When Rb2CaSnO4 (space group I-4, no. 82) is calculated with r²SCAN, the electron density of states mass is 0.45 m_e, the effective density of conduction states at 300 K is 7.6e+18 per cm³, the distance to the next conduction band is 3.41 eV, the hole mass is 6.4 m_e, the hole density of states mass is 10 m_e and the effective density of valence states at 300 K is 8.5e+20 per cm³.

When YTiO3 (space group R3c, no. 161) is calculated with HSEsol, the largest spin moment on one atom is 0.714 μB and the energy of mixing from Ti2O3 and Y2O3 in the R-3c structure is -23.60 meV/atom. Measurements on YTiO3 (Pnma) find an ordered moment of 0.753 μB (for Ti, 2 K, neutron powder diffraction).

When Cd3Zn2TeSe4 (space group Imm2) is calculated with AMSET without the carriers' screening of phonons (r2SCAN's bands fitted to HSE06's, with spin-orbit coupling), the mobility of electrons at 600 K by AMSET is 172 cm²/(V s), the peak power factor with electrons at 600 K by AMSET is 4.3 μW/(cm K²), the Seebeck coefficient with 10¹⁹ electrons per cm³ at 600 K by AMSET is -142 μV/K, the peak figure of merit with electrons at 600 K for an assumed lattice is 0.21, the mobility of electrons at 600 K by AMSET along the second-best axis is 171 cm²/(V s) and the rate at which polar phonons scatter electrons in the pure crystal at 600 K is 75.5 per ps.

When V2Rh3Ge (space group Cmmm, no. 65) is calculated with r²SCAN, the magnetisation is 0.11 T and the spin polarisation at Fermi level is 6 %.

When Sc6MnBi2 (space group P-62m, no. 189) is calculated with r²SCAN, the log moment slope with log volume is 1.02.

We ran GGA-PBEsol on Ti5Pt4Au (space group P4/mmm, no. 123) and found that its lowest optical phonon at the zone centre (negative if imaginary) is 46.27 cm⁻¹.

We ran r2SCAN+rVV10 on KAgBiCl6 (space group C2, no. 5) and found that its net magnetic moment is 0.00 μB/atom.

When amorphous Fe0.3Co0.27Cr0.27Nb0.16 alloy is calculated with r²SCAN (remark: a learned potential made the glass; some cells are partly ordered), the harmonic heat capacity (100 K) is 0.233 J/(g K), the harmonic heat capacity (150 K) is 0.307 J/(g K), the harmonic heat capacity (200 K) is 0.344 J/(g K), the harmonic heat capacity (250 K) is 0.364 J/(g K), the harmonic heat capacity (300 K) is 0.375 J/(g K) and the harmonic heat capacity (400 K) is 0.387 J/(g K).

We ran r²SCAN on HoAg2In (space group Fm-3m) and found that its bulk modulus is 89 GPa.

We ran r²SCAN on Sc3HfZn4 (space group P4/mmm) and found that its colour CIELAB (L*) is 77, its colour CIELAB (a*) is -1, its colour CIELAB (b*) is 4 and its colour CIELAB (C*) is 4.

When CaZn2BiSb (space group P3m1, no. 156) is calculated with r2SCAN+rVV10, the electrons per atom (filled shells, Sb 5s) is 1.8, the band centre from the Fermi level (filled shells, Sb 5s) is -9.97 eV, the electrons per atom (filled shells, Sb 5p) is 4.7 and the band centre from the Fermi level (filled shells, Sb 5p) is -3.03 eV.

When BaZnSi (space group P63/mmc) is calculated with GGA-PBEsol, the lowest optical phonon at the zone centre (negative if imaginary) is 66.57 cm⁻¹.

We ran r²SCAN on Sr6SnGeNF (space group F-43m, no. 216) and found that its formation energy is -1.28 eV/atom.

When MoPd5 (space group P-62m, no. 189) is calculated with PET-OMAD-S (machine-learned potential) (remark: without LO-TO splitting), the highest zone-center phonon frequency is 232 cm-1.

When C12H9F6N4P (space group P2_1, no. 4) is calculated with r2SCAN+rVV10, the electron density of states mass is 3.8 m_e, the effective density of conduction states at 300 K is 1.9e+20 per cm³, the distance to the next conduction band is 0.04 eV, the hole mass is 22 m_e, the hole density of states mass is 12 m_e and the effective density of valence states at 300 K is 1e+21 per cm³.

When Gd2Fe3Si5 (space group P4/mnc) is calculated with r²SCAN, the volume is 14.9 Å³/atom.

When La2Zr2O5Te2 (space group I4/mmm, no. 139) (under 9 GPa) is calculated with MS0, the theoretical band gap is 0.91 eV.

When La8Rh5Ir (space group I-4, no. 82) is calculated with r²SCAN, the electrons per atom (filled shells, Ir 5d) is 8.0 and the band centre from the Fermi level (filled shells, Ir 5d) is -2.45 eV.

We ran r²SCAN on BaPdUO6 (space group P-31c) and found that its energy above hull is 65 meV/atom, its cohesive energy is 5.56 eV/atom, its density is 6.49 g/cm³ and its formation energy with spin-orbit coupling is -2.414 eV/atom.

We ran HSE on the (100) surface of Pb3Sn2Se2Te3 (space group C2/m) (6.4 Å film) and found that its surface electron affinity is 4.16 eV.

We ran HSE on a randomly mixed alloy of Zn0.25Mg0.75V2O4 (space group I4_1/a, no. 88) and found that its theoretical band gap is 2.79 eV.

We ran r²SCAN on the (103) facet of BaMn2Ge2 (space group I4/mmm, no. 139) (top layer Mn, then Ge) and found that its tensile surface stress averaged over directions is 0.5 N/m.

When Rb3Sc3Po2Se4 (space group C2/m, no. 12) is calculated with r²SCAN, the formation energy is -1.61 eV/atom.

When 1T-PtS2 is calculated with r2SCAN+rVV10, the volume is 18.7 Å³/atom. Experimentally, it has a volume of 18.26 Å³/atom (diffraction).